DFT results

* trigonal Mg2SrN2 [P-3m1], negative charge carriers (e⁻): r2SCAN with spin–orbit coupling 900 K Seebeck coefficient when doped to 1e+18 carriers per cubic centimeter -680 uV/K, 900 K Seebeck coefficient when doped to 1e+19 carriers per cubic centimeter -482 uV/K, 900 K Seebeck coefficient when doped to 1e+20 carriers per cubic centimeter -289 uV/K, 900 K Seebeck coefficient when doped to 1e+21 carriers per cubic centimeter -122 uV/K
* orthorhombic Al2PtNi5 [Pbam]: r2SCAN Ni 3d orbital occupancy per atom 8.8, Ni 3d-band center vs. EF (occupied states) -1.97 eV, Pt 5d orbital occupancy per atom 9.0, Pt 5d-band center vs. EF (occupied states) -4.19 eV, Al 3p orbital occupancy per atom 2.3, Al 3p-band center vs. EF (occupied states) -4.49 eV
* monoclinic C5H12ClN3O2 [P21]: r2SCAN+rVV10 ΔE_hull 89 meV atom⁻¹, cohesion energy 4.30 eV per atom, D_calc 1.56 g/cm3
* orthorhombic LaCa2Si4 [Immm]: r2SCAN mean atomic volume 22.7 Å^3/atom
* tetragonal Al9Cu2Ca [I41/amd]: r2SCAN ρλ product along the least favorable axis 20.0 ×10⁻¹⁶ Ω m²
* tetragonal Al2FeMn [P4/mmm]: r2SCAN interband part of Im ε(ω) at a photon energy of 3 eV 16, interband part of Im ε(ω) at a photon energy of 5 eV 12
* Cs2Al2O(PO4)2 [P-1], at 300 K: r2SCAN median vg of heat-carrying phonons along the direction of lowest κ 1.5 km/s, median lifetime of heat-carrying phonons along the direction of lowest thermal conductivity 5.3 ps
* cubic TaSnK2O6 [Fm-3m]: MS2 D(E) averaged from about 0.2 eV below to about 0.2 eV above EF 0.503 states/eV per atom
* tetragonal GaHfRh2 [I4/mmm], (112) facet: r2SCAN surface energy per unit area 1.77 J m-2
* monoclinic AgCeF5 [C2/c]: HSE06 calculated lowest direct bandgap 2.44 eV, calculated E_gap with SO coupling 2.27 eV, calculated spin-orbit-corrected direct band-gap energy 2.27 eV
* monoclinic Pt2CuS4 [P2/m], negative charge carriers (e⁻): r2SCAN with spin–orbit coupling (remark: The undoped crystal's own electrons and holes change the coefficient by 10 μV/K or more up to 10¹⁹ per cm³ at 600 K and up to 10²⁰ at 900 K, and the second set's often at heavier doping and lower temperature too. Those values hang on the gap, and on giving electrons and holes the same relaxation time. r2SCAN usually makes a gap too narrow. HSE06 gives these bands a gap of 0.98 eV) peak relaxation-time-normalized power factor at 300 K 15 ×10¹⁰ W/(m K² s), peak relaxation-time-normalized power factor at 600 K 42 ×10¹⁰ W/(m K² s), peak relaxation-time-normalized power factor at 900 K 65 ×10¹⁰ W/(m K² s)
* defect chalcopyrite In2HgTe4 [I-4]: G₀W₀@r2SCAN (with r2SCAN's spin-orbit coupling added) calculated spin-orbit-corrected G0W0 minimum direct gap 1.18 eV, lowest direct bandgap relative to the fundamental bandgap (one-shot GW with spin-orbit interaction) 0.00 eV
* tetragonal iron oxyfluoride [P42/m]: r2SCAN+U bulk modulus K 147 GPa
* 1T-PdSe2 [P-3m1]: rev-vdW-DF2 mean atomic volume 20.5 Å^3/atom; vs experiment: PdSe2 (Pbca): volume = 21.20 Å³/atom (diffraction)
* Sc4GaGeC2 [P-6m2]: r2SCAN electronic density of states at the Fermi level N(EF) 0.23 per eV per atom
* tetragonal MoGa2O6 [P42/mnm], temperature: 300 K: r2SCAN CV per unit volume 3.00 MJ/(m³ K)
* orthorhombic Ir3Nb2Ti [Cmmm]: r2SCAN interband part of Im ε(ω) at a photon energy of 0.5 eV 64, interband part of Im ε(ω) at a photon energy of 0.75 eV 49, interband part of Im ε(ω) at a photon energy of 1 eV 33, interband part of Im ε(ω) at a photon energy of 1.25 eV 13, interband part of Im ε(ω) at a photon energy of 1.5 eV 16, interband part of Im ε(ω) at a photon energy of 2 eV 27
* monoclinic antimony pentafluoride [C2/c]: r2SCAN+rVV10 distance between the nearest antimony and fluorine atoms 1.85 Å
* monoclinic AcTl2Na3O6 [C2/m]: r2SCAN electron DOS effective mass 0.30 m_e, Nc at 300 K 4.2e+18 cm^-3, E_CB2 − E_CB1 2.12 eV, hole effective mass 1.7 m_e, hole density-of-states effective mass 3.4 m_e, effective valence band density of states (300 K) 1.6e+20 cm^-3
* cubic manganese telluride [F-43m]: PBEsol (remark: not the ground state) mean atomic volume 30.3 Å^3/atom; vs experiment: MnTe (P63/mmc): volume = 24.89 Å³/atom (diffraction)
* tetragonal W3Ge [P4/mmm]: r2SCAN+SOC formation enthalpy 0.40 eV per atom
* CsTlTcF6 [P42nm]: r2SCAN effective valence band density of states (300 K) 1.8e+21 cm^-3, valence-band separation Ev1 − Ev2 within the VBM spin channel 0.00 eV, separation of the valence-band edges of the two spin channels 1.96 eV
* orthorhombic NiSc2As [Amm2], (010) facet, 5.5-Å-thick slab: r2SCAN surface energy per unit area 1.74 J m-2
* tetragonal ZnSr2Ba [P4/mmm]: HSE06 elastic tensor component C13 8.01 GPa, elastic tensor component C33 26.65 GPa, elastic tensor component C44 8.42 GPa, isotropic Poisson ratio (VRH) 0.226, vL (polycrystal) 2.730 km/s, shear sound speed (polycrystalline) 1.624 km/s
* hexagonal Zn6AgPt [P-6m2]: PET-OMAD-S (machine-learned potential) bulk modulus K 127 GPa
* monoclinic NpMg2Na3Se6 [C2/m]: r2SCAN average electron effective mass 3.60 m_e
* tetragonal cesium uranate [I4/mmm], valence-band holes: HSE06 with spin–orbit coupling 900 K Seebeck coefficient when doped to 1e+18 carriers per cubic centimeter 732 uV/K, 900 K Seebeck coefficient when doped to 1e+19 carriers per cubic centimeter 534 uV/K, 900 K Seebeck coefficient when doped to 1e+20 carriers per cubic centimeter 339 uV/K, 900 K Seebeck coefficient when doped to 1e+21 carriers per cubic centimeter 159 uV/K
* AlB2-type vanadium diboride: r2SCAN modulus of rigidity 257 GPa, Young's modulus E 597 GPa; vs experiment: Young's modulus = 510 GPa
* CuWO4 [P21/c]: r2SCAN electron effective mass along c 0.39 m_e, electron effective mass along b 1.4 m_e, effective electron mass along a* 6.8 m_e
* monoclinic NiZnGe2O6 [P21/c]: r2SCAN+U valence-band separation Ev1 − Ev2 within the VBM spin channel 0.07 eV
* Sr2Ni4Ga3Si [P-4m2]: r2SCAN formation enthalpy -0.40 eV per atom
* HfPd6Ga [P4/mmm]: r2SCAN ħω_p 3.69 eV, root-mean-square Fermi velocity 5.27 ×10⁵ m/s, ρ·λ 21.7 ×10⁻¹⁶ Ω m², lowest Drude plasma frequency 3.61 eV, max. plasma freq. 3.86 eV, ρ0λ along the best axis 19.8 ×10⁻¹⁶ Ω m²